Cd2SSe (space group P6_3mc) was studied in Stillinger-Weber (force field), where its volume per atom equals 26 Å^3/atom. Within r2SCAN, Rb4GeO4 (space group P21/c) is found to have a formation energy per atom of -1.8 eV atom⁻¹. NbV2Cl6 (space group P-31c) was studied in r2SCAN+U+rVV10, where its mass density equals 3.47 g/cm^3. α-PbO2-type stannic oxide (space group Pbcn) was studied in PBEsol, where its length of lattice vector a equals 4.735 angstrom, its b-axis length equals 5.742 angstrom, its c lattice constant equals 5.240 angstrom, its mass density equals 7.027 g/cm^3, its average nearest-neighbor distance equals 2.038 angstrom and its minimum interatomic distance equals 2.038 angstrom. In experiments on SnO2 (Pbcn), a = 4.714, b = 5.727, c = 5.214 Å (powder, X-ray diffraction, on the paper's own axes). In experiments on SnO2 (tetragonal, P42/mnm), the density is 7 g/cm³. Within PBE+D3, boron nitride (BN) (space group F-43m) (4 GPa) is found to have a volume per atom of 6 Å^3/atom. In experiments on BN (F-43m) at ambient pressure, the volume is 5.91 Å³/atom (diffraction). Cs3Sn2Cl7 (space group I4/mmm) was studied in HSE06, where its computed band gap equals 1.7 eV. Within PBE+D3(BJ), a two-dimensional crystal of vanadium(III) chloride (VCl3) (space group R-3) (number of layers: 1) is found to have a cleaving energy of 0.2 J m⁻². Within r2SCAN+D4, GaN4O4F7 (space group P1) is found to have a formation energy per atom of -1.1 eV atom⁻¹.